crystal; space group; case; method; remark; result; observed
trigonal Sr3Al3Ge2NbO14; P321, #150; at the lattice parameters of Sr3Ga3Ge2NbO14; HSE06 hybrid DFT; -; "average distance from each atom to its closest neighbor 1.875 Å; average distance from the Al site to its 4 nearest neighbors 1.784 Å"; -
tetragonal Y2CoPt; P4/mmm, #123; -; HSE06 hybrid DFT; -; "average DOS within approximately ±0.2 eV of the Fermi level 0.398 states/eV per atom; near-E_F spin polarization 28.74 %; G_H 45.80 GPa; VRH Young's modulus 117.4 GPa; elastic stiffness coefficient c11 152.9 GPa; elastic stiffness coefficient c12 66.38 GPa"; -
zinc oxide (10-10) with a rhombohedral alumina(01-12) overlayer; -; -; r2SCAN+rVV10; -; "work of separation 1.38 J/m²; shortest film–substrate distance 1.86 Å; interfacial dipole energy -0.503 eV"; -
trigonal CsLiSnCl6; P312, #149; -; MACE-MPA-0+D3(BJ) (machine-learned potential); -; "elastic stiffness coefficient c44 6.92 GPa; ν_VRH 0.306; isotropic aggregate V_P 2.904 km/s; transverse acoustic velocity v_T in polycrystalline form 1.535 km/s; elastic Debye temperature θ_D 161.1 K"; -
trigonal CdSb2O6; P-31m, #162; -; HSE06 hybrid DFT; -; theoretical direct band gap 3.84 eV; -
trigonal SrMn2As2; P-3m1, #164; -; r2SCAN+D4; -; local spin moment on Mn 4.10 μB; ordered moment 3.6 μB (trigonal CaAl2Si2-type, for Mn, neutron diffraction)
cubic Na2PbF4; Fd-3m, #227; -; r2SCAN meta-GGA; -; "energy above the convex hull 78 meV atom⁻¹; cohesion energy 3.92 eV atom⁻¹; ρ 4.84 g cm⁻³; ΔE_f with SOC -2.656 eV atom⁻¹"; -
Na2Mg(SO3)2·2H2O; P-1; holes; HSE06 with spin–orbit coupling; The holes are so heavy that they may hop rather than move in bands, which the calculation assumes; "maximum power factor divided by relaxation time at 300 K 4.1 ×10¹⁰ W/(m K² s); maximum power factor divided by relaxation time at 600 K 3.1 ×10¹⁰ W/(m K² s); maximum power factor divided by relaxation time at 900 K 3.8 ×10¹⁰ W/(m K² s)"; -
monolayer molybdenum ditelluride stacked on monolayer germanium selenide; -; -; r2SCAN+rVV10 with HSE06 band edges; this method failed a lab check: barrier for holes; ΔE_v (bottom layer relative to the top layer) 0.120 eV; -
La2MgMoO6; P21/c; -; HSE06 hybrid DFT; -; theoretical direct band gap 1.90 eV; -
monoclinic magnesium metaphosphate (MgP2O6); C2/c, #15; magnesium self-interstitial, under the most favorable growth conditions for the defect; r2SCAN with HSE06 band edges; further charges may be stable; formation energy with the Fermi level at midgap 3.23 eV; -
monoclinic TlMnO3; C2/c, #15; -; r2SCAN+U; -; Mn spin moment magnitude (with SOC) 3.35 μB; -